Simulation summary

Formula & Space group & System & Theory & Remark & Result & experiment \\
\hline
monoclinic AlNbO$_{4}$ & C2/m & - & HSE & - & lattice constant a 12.11 Å; lattice constant b 3.757 Å; lattice constant c 6.456 Å; density 4.364 g/cm³; mean distance to the nearest neighbour 1.854 Å; β of the conventional cell 107.7 ° & a = 12.156, b = 3.735, c = 6.489 Å (X-ray powder diffraction, on the paper's own axes) \\
LaCuOSe & P4/nmm & neutral V$_\text{La}$ defect, La-rich & r²SCAN & - & unrelaxed formation energy 10.56 eV & - \\
Ca$_{3}$Y$_{3}$MgTe$_{8}$ & R$\bar{3}$m & - & r2SCAN+rVV10 & - & mean Bader basin volume (Ca) 14.6 Å³; mean Bader basin volume (Y) 16.6 Å³; mean Bader basin volume (Mg) 7.0 Å³; mean Bader basin volume (Te) 46.9 Å³ & - \\
ZnTaO$_{3}$F & P$\bar{1}$ & Al$_\text{Zn}$ defect, defect formation energy minimized over growth conditions & r2SCAN with HSE06 band edges & further charges may be stable & formation energy with Fermi level in mid gap 0.13 eV & - \\